Computed values

ZrNi3Ge2Si2 (Pm) by SevenNet-l3i5 (machine-learned potential) => average volume per atom 14.5 Å^3/atom
Y2CF2 (P-3m1, no. 164), conduction-band electrons by r2SCAN with spin–orbit coupling => peak relaxation-time-normalized power factor at 300 K 12 ×10¹⁰ W/(m K² s), peak relaxation-time-normalized power factor at 600 K 34 ×10¹⁰ W/(m K² s), peak relaxation-time-normalized power factor at 900 K 61 ×10¹⁰ W/(m K² s)
LaCuO2(10-12) surface (P63/mmc, no. 194), top layer half a layer of O, then half a layer of O and CuO, from the bulk band edges by r2SCAN meta-GGA => surface ionisation energy 4.64 eV
Ca2Bi2O5 (P-1) by HSE06 hybrid DFT => calculated E_gap 3.75 eV
Ba3Sr3Ir3Al2Ga (Cm, no. 8), under uniaxial strain of -0.8% in the [010] direction by MACE-MPA-0 (machine-learned potential) => E_strained − E_unstrained 0.224 meV atom⁻¹, uniaxial normal stress (compression negative) -0.254 GPa
Y2PdSb2 (P63mc, no. 186) by r2SCAN+rVV10 => magnetization M 0.00 μ_B/atom
Na4GeO4 (P-1) by r2SCAN meta-GGA => C24 9.0 GPa, C25 -0.3 GPa, C26 2.6 GPa, C34 5.2 GPa, C35 -7.6 GPa, C36 0.7 GPa
InxGa1−xP (x = 0.125)–Al0.25Ga0.75As0.0625P0.9375 heterointerface, coherently strained to (001)-oriented GaP by HSE06 with spin–orbit coupling => CBM of Al0.25Ga0.75As0.0625P0.9375 relative to In0.125Ga0.875P -0.102 eV, VBM of In0.125Ga0.875P relative to Al0.25Ga0.75As0.0625P0.9375 0.157 eV, calculated band gap of In0.125Ga0.875P 2.106 eV, calculated band gap of Al0.25Ga0.75As0.0625P0.9375 2.161 eV
Ca2Mg2GeSi (P4mm, no. 99) by r2SCAN meta-GGA => d_NN(Mg–Si) 2.76 Å, d_NN(Mg–Ge) 2.78 Å, d_NN(Ca–Ge) 3.07 Å, d_NN(Ca–Si) 3.09 Å
Ni7SnSb2 (I4/mmm, no. 139) by r2SCAN meta-GGA => D(E_F) 0.31 per eV per atom
Ti6Al2O (P-3m1, no. 164), 9 GPa by LAK => average volume per atom 14.6 Å^3/atom
Ge4SeF6 (R3, no. 146) by HSE06+BSE => E_B of the lowest-lying direct exciton 0.484 eV, lowest optically allowed excitonic transition energy 3.023 eV, refractive index at 589 nm including excitonic effects 2.829
SiO2 (silicon dioxide) (P1, no. 1) by r2SCAN meta-GGA => heat of formation -2.97 eV per atom; vs measured: SiO2 (low-quartz, P3121): formation enthalpy = -910.6 kJ/mol (298 K)
rhombohedral BFO (R3c, no. 161), potassium-on-bismuth substitution (KBi), 1-in-8 replacement by HSE06 hybrid DFT => calculated widest gap in the density of states around E_F 1.494 eV, calculated occupied-unoccupied gap 1.494 eV, total spin moment m_s of the cell 2 Bohr magnetons, max. atomic spin moment m_s 4.120 Bohr magnetons
Y2MgZn4Ga3 (P-4m2, no. 115) by r2SCAN meta-GGA => Y 4d projected DOS at the Fermi level (states/eV per Y atom) 0.67, Zn 3d projected DOS at the Fermi level (states/eV per Zn atom) 0.010, Ga 4s projected DOS at the Fermi level (states/eV per Ga atom) 0.019, Ga 4p projected DOS at the Fermi level (states/eV per Ga atom) 0.27
eta′-Cu6Sn5, Al in dilute solid solution by r2SCAN meta-GGA (remark: it replaces Sn) => enthalpy of solution at saturation 0.53 eV, ΔV -8.3 Å³ per solute atom
wurtzite zinc(II) oxide (P63mc, no. 186), tin-on-zinc substitution paired with an aluminum-on-zinc substitution (SnZn–AlZn) by HSE06 hybrid DFT => binding energy of the complex for Fermi energy at the valence band edge (> 0 is attractive) -0.78 eV, binding energy of the complex for Fermi energy at mid-gap (> 0 is attractive) -0.78 eV, binding energy of the complex for Fermi energy at the conduction band edge (> 0 is attractive) 0.05 eV, binding energy of the complex for neutral pair from neutral constituents (> 0 is attractive) 0.05 eV
Ni7AlSb2As2 (I4/mmm) by r2SCAN meta-GGA => imaginary part of the interband dielectric function at 0.5 eV 67, imaginary part of the interband dielectric function at 0.75 eV 51, imaginary part of the interband dielectric function at 1 eV 50, imaginary part of the interband dielectric function at 1.25 eV 49, imaginary part of the interband dielectric function at 1.5 eV 35, imaginary part of the interband dielectric function at 2 eV 19
Hf2ON2 (I4/mmm), interstitial H by DD-RSH-CAM => charge-state transition level (+1/-1) referenced to the VBM 3.05 eV, charge-state transition level (+1/-1) under the CBM 0.81 eV
Fr2TlCuBr6 (Fm-3m, no. 225) by r2SCAN+rVV10 => Tl 6s projected DOS at the Fermi level (states/eV per Tl atom) 0.10, Tl 6p projected DOS at the Fermi level (states/eV per Tl atom) 0.039, Cu 3d projected DOS at the Fermi level (states/eV per Cu atom) 1.19, Br 4p projected DOS at the Fermi level (states/eV per Br atom) 0.26
K2Bi2O5 (P1) by WC (remark: doubtful) => harmonic average of the effective mass of holes over crystal directions 3.344 m_0
CsCuI2 (P4/nmm) by r2SCAN+D4 => harmonic average of the effective mass of holes over crystal directions 0.718 m_0
LaGdH2Cl4 (P-6m2, no. 187) by r2SCAN+rVV10 shifted to the HSE06 gap => ordinary index n_o at 589 nm (E ⊥ c) 1.96, c-axis refractive index at 589 nm 1.83
Nb14MoIn (P4/mmm, no. 123) by r2SCAN meta-GGA => unscreened free-carrier plasma energy ħω_p 5.05 eV, energy of the lowest-lying plasmon 11.57 eV, plasmonic quality factor −ε_1/ε_2 at 633 nm 0.46, solar absorptance of an opaque sample 32 %, visible light transmittance of a 10 nm film 21 %, hyperbolic bandwidth 0.00 eV
Na2S (disodium sulfide) (P42/mnm, no. 136) by MACE-MPA-0+D3(BJ) (machine-learned potential) => average volume per atom 26.2 Å^3/atom; vs measured: Na2S (Fm-3m): volume = 23.39 Å³/atom (diffraction)
MnRhZn (Cm, no. 8) by r2SCAN meta-GGA => V_zz(Mn) 1.32 ×10²¹ V/m², EFG asymmetry (Mn) 0.37, Mn NQCC (absolute value) 10.6 MHz, Mn NQR frequency ν_NQR (highest line) 3.09 MHz, V_zz(Rh) -5.44 ×10²¹ V/m², EFG asymmetry (Rh) 0.39
Nb3CSe3 (P21/m, no. 11) by r2SCAN meta-GGA => Nb 4d orbital occupancy per atom 4.0, centre of gravity of the occupied Nb 4d states with respect to the Fermi energy -3.46 eV, C 2p orbital occupancy per atom 3.2, centre of gravity of the occupied C 2p states with respect to the Fermi energy -4.73 eV, Se 4p orbital occupancy per atom 4.4, centre of gravity of the occupied Se 4p states with respect to the Fermi energy -3.64 eV
1T'-MoTe2(001)/cubic RuAl(111) stack by r2SCAN+rVV10 => work of separation 1.99 J m⁻², minimum interfacial distance 2.52 Å, contact potential difference 0.05 eV
AuCuIn2O4 (P-6m2), at 4 GPa by HSE06 hybrid DFT => lowest zone-center optical phonon frequency (negative if imaginary) 33.53 cm-1
LaH3 (Fm-3m), electrons by HSE06 with spin–orbit coupling => maximum PF/τ at 300 K with a Seebeck coefficient of at least 100 μV/K in magnitude 25 ×10¹⁰ W/(m K² s)
TaNbW2Co8 (P3m1, no. 156) by WC (remark: doubtful: it includes the strain energy of another functional's geometry) => heat of formation -0.13 eV per atom
TaPd6Sn (P4/mmm, no. 123) by r2SCAN meta-GGA (remark: metallic, and in good metals electrons carry most of the heat) => bulk-to-shear modulus ratio 2.51, v_l 4.81 km/s, transverse sound velocity 2.45 km/s, average sound speed v_avg 2.75 km/s, T_Debye 327 K, κ_min 0.86 W/(m·K)